{"formula": "In₃GaAlSb₅", "sg": "#160", "case": "+1.5% [0001]/[11̄00] shear strain", "xc": "DFT-PBEsol", "remark": "without LO-TO splitting", "highest phonon wavenumber at q = 0 (without LO–TO splitting) [cm⁻¹]": 309}
{"formula": "hexagonal GaTe", "sg": "P63/mmc", "case": "+2.4% uniaxial strain along [1-100]", "measured": "GaTe (P63/mmc): highest zone-centre phonon 287 cm⁻¹ (by Raman spectroscopy, on a film)", "xc": "DFT (LDA)", "remark": "without LO-TO splitting", "highest phonon wavenumber at q = 0 (without LO–TO splitting) [cm⁻¹]": 291}
{"formula": "RbScGeCl₆", "sg": "#149", "case": "-0.75% biaxial strain parallel to (101̄0)", "xc": "DFT-PBEsol", "remark": "without LO-TO splitting", "highest phonon wavenumber at q = 0 (without LO–TO splitting) [cm⁻¹]": 306}
{"formula": "TlIn₃S₅", "sg": "#12", "xc": "DFT-r2SCAN", "remark": "without LO-TO splitting", "highest phonon wavenumber at q = 0 (without LO–TO splitting) [cm⁻¹]": 340}
{"formula": "tungsten(VI) oxide", "sg": "#14", "xc": "DFT-r2SCAN", "remark": "without LO-TO splitting", "highest phonon wavenumber at q = 0 (without LO–TO splitting) [cm⁻¹]": 1071}
{"formula": "Ca₂CdWO₆", "sg": "#146", "xc": "PET-OMat-S (machine-learned potential)", "remark": "without LO-TO splitting", "highest phonon wavenumber at q = 0 (without LO–TO splitting) [cm⁻¹]": 757}
{"formula": "Ca₃LaAs₃", "sg": "#198", "xc": "r2SCAN+rVV10", "remark": "without LO-TO splitting", "highest phonon wavenumber at q = 0 (without LO–TO splitting) [cm⁻¹]": 222}
{"formula": "La₂Mn₂O₃Te₂", "sg": "#139", "xc": "DFT-HSE06", "remark": "without LO-TO splitting", "highest phonon wavenumber at q = 0 (without LO–TO splitting) [cm⁻¹]": 443}